Simulation summary

hybrid DFT (HSE06) predicts that AuCu2Zn in P4/mmm (remark: without LO-TO splitting) has a highest-frequency Γ mode without LO–TO splitting of 191 cm-1.

rVV10 gives Sn₄TiS₄Se₆ in #156 (+2.25% isotropic strain within the (0001) plane) (remark: without LO-TO splitting) a highest-frequency Γ mode without LO–TO splitting of 291 cm-1.

DFT (r2SCAN) predicts that ordered Sc₀.₂₅Ga₀.₇₅N in #8 (remark: without LO-TO splitting) has a highest-frequency Γ mode without LO–TO splitting of 700 cm-1.

DFT (r2SCAN) gives ZrNbMo₄ in #164 (same cell size and shape as WNbMo₄) (remark: without LO-TO splitting) a highest-frequency Γ mode without LO–TO splitting of 291 cm-1.

r²SCAN+rVV10 predicts that KLaS₂ in #166 (remark: without LO-TO splitting) has a highest-frequency Γ mode without LO–TO splitting of 246 cm-1.

DFT (r2SCAN) gives GaAl₂BN₄ in #121 (remark: without LO-TO splitting) a highest-frequency Γ mode without LO–TO splitting of 808 cm-1.

DFT (PBEsol) gives WMoTiC₃ in #174 (remark: without LO-TO splitting) a highest-frequency Γ mode without LO–TO splitting of 669 cm-1.

MACE-MPA-0 (machine-learned potential) predicts that Na2HfTeO6 in R-3 (remark: without LO-TO splitting) has a highest-frequency Γ mode without LO–TO splitting of 779 cm-1.

rVV10 gives CBrN in I4mm (at 4 GPa) (remark: without LO-TO splitting) a highest-frequency Γ mode without LO–TO splitting of 2174 cm-1. Experiment gives CBrN (Pmmn) at ambient pressure a highest zone-centre phonon of 2190 cm⁻¹ (polycrystal, 78 K, Raman).

hybrid DFT (HSE06) gives LaAlSi in #187 (remark: without LO-TO splitting) a highest-frequency Γ mode without LO–TO splitting of 426 cm-1. In the lab, LaAlSi (body-centered tetragonal, LaPtGe-type, I41md) shows a highest zone-centre phonon of 422 cm⁻¹ (single crystal, 300 K, polarized Raman spectroscopy).

HSE12s predicts that AgZn₅ in #216 (remark: without LO-TO splitting) has a highest-frequency Γ mode without LO–TO splitting of 303 cm-1.

hybrid DFT (HSE06) predicts that ordered CdS₀.₂Te₀.₈ in #82 ([001]–[110] shear strain: +2.25%) (remark: without LO-TO splitting) has a highest-frequency Γ mode without LO–TO splitting of 250 cm-1.

DFT (r2SCAN) gives CaInTaO₅ in #15 (remark: has imaginary modes; without LO-TO splitting) a highest-frequency Γ mode without LO–TO splitting of 887 cm-1.

SevenNet-0 (machine-learned potential) gives LiAgPbF6 in P312 (remark: without LO-TO splitting) a highest-frequency Γ mode without LO–TO splitting of 394 cm-1.

DFT (r2SCAN) predicts that Pb₃SnSe₃Te in #160 (remark: without LO-TO splitting) has a highest-frequency Γ mode without LO–TO splitting of 150 cm-1.

PET-OMat-S (machine-learned potential) predicts that NbGa3 in I4/mmm (-0.8% uniaxial strain along [001]) (remark: without LO-TO splitting) has a highest-frequency Γ mode without LO–TO splitting of 236 cm-1.

DFT (r2SCAN) predicts that BiSiF7 in P21 (remark: without LO-TO splitting) has a highest-frequency Γ mode without LO–TO splitting of 714 cm-1.

DFT (r2SCAN) gives GaAl₆P₄As₃ in #160 (-2% isotropic strain within the (112̄0) plane) (remark: without LO-TO splitting) a highest-frequency Γ mode without LO–TO splitting of 487 cm-1.

rVV10 predicts that ordered WReS₃.₅Te₀.₅ in #6 (remark: without LO-TO splitting) has a highest-frequency Γ mode without LO–TO splitting of 372 cm-1.

DFT (r2SCAN) predicts that LaCuOS in #129 (remark: without LO-TO splitting) has a highest-frequency Γ mode without LO–TO splitting of 469 cm-1.

SevenNet-0 (machine-learned potential) predicts that ScNi2Sb in Fm-3m (remark: without LO-TO splitting) has a highest-frequency Γ mode without LO–TO splitting of 194 cm-1.

MACE-MPA-0 (machine-learned potential) predicts that CsBa₂TaO₅ in #71 (remark: without LO-TO splitting) has a highest-frequency Γ mode without LO–TO splitting of 624 cm-1.

r²SCAN+rVV10 gives BaYAgSeS₂ in #63 (remark: without LO-TO splitting) a highest-frequency Γ mode without LO–TO splitting of 278 cm-1.

DFT (r2SCAN) gives Gd2OSe2 in Pnma (remark: without LO-TO splitting) a highest-frequency Γ mode without LO–TO splitting of 481 cm-1.